PBEsol gives TlScSe2 [No. 140] (remark: doubtful) an average high-frequency dielectric constant of 9.965 and an orientationally averaged refractive index in the long-wavelength limit of 3.157.
r2SCAN predicts that RbMnAs [No. 129] has a crystal density of 4.44 g/cm^3, a ΔE vs. competing phases of -137 meV atom⁻¹ and a cohesive energy of 2.94 eV/atom.
rev-vdW-DF2 gives a free-standing 2D crystal of 2H-tungsten ditelluride (layer count 1) a cleaving energy of 0.37 J/m².
r²SCAN+rVV10 predicts that Rb2K2AuSb [No. 187] has a magnetization M of 0.00 μB per atom.
r2SCAN gives K7NaSc8Cl16F16 [No. 42] a compression modulus of 23 GPa.
HSE06 gives NaCuSe [No. 194] a calculated minimum vertical gap between the valence and conduction bands of 1.17 eV.
r²SCAN+rVV10 gives AsO2 [Pnma] a magnetization M of 0.00 μB per atom.
r²SCAN+rVV10 gives Ba2SrBi2 [No. 164] a ΔH_f of -1.11 eV/atom.
SevenNet-0 (machine-learned potential) gives TiHfCN [No. 123] a C44 of 107.3 GPa, a Voigt-Reuss-Hill Poisson ratio ν_VRH of 0.273, a longitudinal wave speed c_L in a polycrystal of 7.009 km/s, a transverse elastic wave velocity in the polycrystal of 3.917 km/s and a Θ_D (elastic) of 582.1 K. As measured, TiHfCN (alloy, Fm-3m) has a Poisson's ratio of 0.21 (sound velocity).
PBE gives zirconium monoarsenide (ZrAs) [No. 225] a crystal density of 6.75 g/cm^3, a ΔE vs. competing phases of 68 meV atom⁻¹, a cohesive energy of 5.68 eV/atom and a N(E_F) of 0.53 per eV per atom.
r²SCAN+rVV10 predicts that Fe(TeO3)F [No. 14] has a ΔH_f of -1.66 eV/atom.
PBE+D3(BJ) predicts that a free-standing 2D crystal of MoReS2Se2 [No. 8] (layer count 1) has a cleaving energy of 0.63 J/m².
PBE gives sodium bismuth sulfide (NaBiS2) [No. 166] (under biaxial strain of +2.25% in the (0001) plane) a calculated lowest direct bandgap of 1.481 eV. When NaBiS2 (alloy, Fm-3m) is measured, the band gap is 1.4 eV (nanostructure, optical absorption).
revTPSS predicts that MgZnSe2 [No. 156] has an average volume per atom of 24.5 Å³ per atom.
r²SCAN+U predicts that RbCrF4 [P4/mbm] has a crystal density of 3.97 g/cm^3.
optB86b-vdW gives YBiPoSe2 [No. 186] a crystal density of 7.21 g/cm^3.
r2SCAN gives Rb2MoO3F2 [No. 6] an average volume per atom of 19.8 Å³ per atom.
r²SCAN+rVV10 predicts that BiZnF6 [No. 83] has a crystal density of 4.82 g/cm^3, a ΔE vs. competing phases of 154 meV atom⁻¹, a cohesive energy of 3.45 eV/atom and a N(E_F) of 0.15 per eV per atom.
r2SCAN gives ZrMnB4 [No. 55] an average volume per atom of 8.9 Å³ per atom.
PBE+D3(BJ) predicts that InNbS2Se2 [Pm] has a lattice parameter a of 5.796 Å, a unit-cell edge length b of 3.569 Å, a c of 6.654 Å, a crystal density of 5.187 g/cm^3, a ⟨d_NN⟩ of 2.521 Å and a mean bond length at the In site for 6-fold coordination of 2.704 Å.
HSE06+D3 predicts that Nb4O5I10 [P2] has an average volume per atom of 29.1 Å³ per atom.
HSE06@PBE predicts that NaLaZr2O6 [No. 25] (P = 9 GPa) has a calculated VBM–CBM gap of 5.37 eV.
r2SCAN predicts that Li2SO4 [Fd-3m] has a crystal density of 2.97 g/cm^3 and a cohesive energy of 4.44 eV/atom. Measurements on Li2SO4 (α, monoclinic, P21/c) find a density of 2.221 g/cm³ (293 K).
PET-OMAD-S (machine-learned potential) predicts that cesium silver indium chloride double perovskite [No. 225] (remark: without LO-TO splitting) has a highest phonon wavenumber at q = 0 (without LO–TO splitting) of 272 cm⁻¹. Experiment gives it a highest zone-centre phonon of 298 cm⁻¹ (powder, Raman spectroscopy).
PBEsol predicts that IrGa3 [No. 136] has a density of states within about 0.4 eV of the Fermi energy of 0.204 states/eV per atom.
r2SCAN predicts that Y4Pb3Si [No. 38] has a magnetization M of 0.00 μB per atom.
SevenNet-l3i5 (machine-learned potential) predicts that cubic perovskite CsHgF3 has a ΔH_f of -2.04 eV/atom.
PET-OMat-S (machine-learned potential) gives GeCoSi [No. 216] an average volume per atom of 14.0 Å³ per atom.
SevenNet-l3i5 (machine-learned potential) gives rocksalt tantalum carbide (under biaxial strain of -0.5% in the (001) plane) a strain energy of 1.293 meV atom⁻¹ and an average in-plane stress (tensile positive) of -3.737 GPa.
r2SCAN predicts that CaFe2B6 [No. 71] has a magnetization M of 0.00 μB per atom.
r²SCAN+rVV10 gives Na2CrF4 [P21/c] a ΔH_f of -2.89 eV/atom.
PBE gives the neutral Rh_Li defect in Li2RhPtGa4 [No. 166] (32-site supercell) a density of states within about 0.4 eV of the Fermi energy of 0.328 states/eV per atom.